First-principles data

1. Mg3SeTe2 in C222: HSE06@PBE calculated smallest direct gap 1.930 eV
2. Sn2Ge3 in C2/m: GGA-PBE (remark: doubtful) density of states within about 0.2 eV of the Fermi level 0.066 states/eV per atom
3. K₃Mo₂Cl₉ in R3, no. 146: r2SCAN+U volume 27.9 Å³/atom; vs experimental value: K3Mo2Cl9 (P63/m): volume 25.91 Å³/atom (diffraction)
4. hexagonal diamond Si in P63/mmc, +0.5% uniaxial strain along [11-20]: GW (G0W0@PBE) calculated smallest direct gap 1.585 eV; vs experimental value: unstrained Si (phase not stated): smallest direct gap 3.4 eV (4 K)
5. RbBaGdH₆ in P-3, no. 147: r²SCAN formation energy -0.41 eV/atom
6. BaPd2CTe in P4mm, on the lattice of BaPd2CSe: GGA-PBE calculated band gap 0.00 eV
7. PbSnS2 in Pmc21, (110) surface, 8.9 Å film: GGA-PBE calculated smallest direct gap 1.307 eV
8. Li₂Tl₂SiS₄ in C222, no. 21: r²SCAN hole mass in the heaviest direction 5.27 mₑ, holes' distance to the next band at their edge 0.45 eV, electrons' least distance to the next band, among the states near their edge 0.20 eV, holes' least distance to the next band, among the states near their edge 0.05 eV
9. ordered Mg₀.₁₂₅Zn₀.₈₇₅O in Pm, no. 6: HSE06@PBE calculated widest gap near the Fermi level 2.725 eV, calculated gap between filled and empty levels 2.725 eV
10. CaFeSi₂O₆ in C2/c, no. 15: GGA-PBE net magnetic moment 0.00 μB/atom
11. Ge₂OF₂ in C2/m, no. 12: the Bethe-Salpeter equation (on r2SCAN's bands) binding energy of the lowest singlet exciton by the Bethe-Salpeter equation 0.829 eV, height of the first bright exciton above the lowest singlet 198 meV, separation of the lowest singlet from the first that isn't dark 198 meV, total oscillator strength of the first bright exciton 2.59 per nm³, best-polarised oscillator strength of the first bright exciton 7.8 per nm³, height of the lowest singlet exciton above the lowest triplet 729.4 meV
12. Ba₄GeTe₂ in I-42d, no. 122: r²SCAN density 5.19 g/cm³, energy above competing phases 21 meV/atom, cohesive energy 3.83 eV/atom